Task: estimate the r2SCAN result for the (10-11) surface plane of Zn3Ag2Y (P6/mmm, #191).
Answer: surface energy 1.26 J/m²

Q: What does HSE06 give for SnHgTl2Te4 (I-42m, #121)?
A: The volume is 33.8 Å³ per atom.
In experiments on it, the volume is 31.54 Å³/atom (175 K, diffraction).

Task: estimate the HSE06 result for Bi2FeBa3O9 (P-3m1, #164).
Answer: transverse speed of sound in a polycrystal 3.127 km/s and elastic Debye temperature 421.9 K

Task: estimate the r2SCAN+U and HSE06 result for V2TiO6 (Cm, #8).
Answer: elastic constant (C46) -13.4 GPa

Task: estimate the r2SCAN+rVV10 result for RhSF (P3m1, #156) (at a temperature of 300 K).
Answer: frequency below which heat is carried (50%) 94 cm-1 and frequency below which heat is carried (90%) 164 cm-1

Task: estimate the r2SCAN result for α-Zr (P63/mmc).
Answer: bulk modulus 95 GPa
Experimentally, Zr (P63/mmc) has a bulk modulus of 94.9 GPa (298 K).

Q: What does r2SCAN give for ScC (C2/c, #15)?
A: The density is 3.72 g/cm³, the cohesive energy is 6.38 eV/atom and the states at Fermi level is 0.296 per eV per atom.
Experiment gives ScC (Fm-3m) a density of 3.59 g/cm³.

Q: What does r2SCAN+rVV10 give for PtCdTeO6 (P-31c, #163)?
A: The shear modulus is 58 GPa and the Young's modulus is 152 GPa.

Task: estimate the PBEsol result for the (10-13) surface of Ti2VMo2C4 (P-3m1).
Answer: work function 4.20 eV

Q: What does r2SCAN+rVV10 give for C26H20Mn2N4O12P2 (P-1, #2)?
A: The shear modulus is 7.0 GPa, the Young's modulus is 18.5 GPa, the Poisson ratio is 0.33, the density is 1.86 g/cm³, the hydrostatic bulk modulus is 16.3 GPa and the universal anisotropy index is 2.7.

Task: estimate the r2SCAN result for cubic PbF2.
Answer: energy above hull 0.0 meV/atom, cohesive energy 4.08 eV/atom, density 7.84 g/cm³ and formation energy with spin-orbit coupling -2.428 eV/atom
When it is measured, the density is 7.76 g/cm³ (fluorite, single crystal, 298 K, X-ray density) and the formation enthalpy is -676.13 kJ/mol (beta). When PbF2 (phase not stated) is measured, the cohesive energy is 3.51 eV per atom (heats of formation).

Task: estimate the r2SCAN result for SnGaY4N (Cmcm, #63).
Answer: elastic constant (C44) 36.1 GPa, elastic constant (C55) 69.0 GPa and elastic constant (C66) 38.7 GPa

Q: What does PBEsol+D3 give for Al4Ga3InLa2Ba2 (I4mm, #107)?
A: The density of states within about 0.4 eV of the Fermi level is 0.728 states/eV per atom.

Task: estimate the r2SCAN result for Zr2NiGe (P21/m).
Answer: mean interband ε2 from 800 to 2500 nm 32

Task: estimate the HSE06 result for Ga2Sc4O (I4/mmm, #139).
Answer: free path beyond which half of the heat is carried at 300 K by the Boltzmann equation in HSE06 20.2 nm and share of the heat-carrying phonons' scattering that is by four-phonon collisions at 300 K by the Boltzmann equation in HSE06 16.6 %

Q: What does MS1 give for CrVO4-type GaPO4 (Cmcm) (on the lattice of AlPO4)?
A: The computed band gap is 4.24 eV.
In experiments on unstrained GaPO4 (P3121), the band gap is 7.1 eV.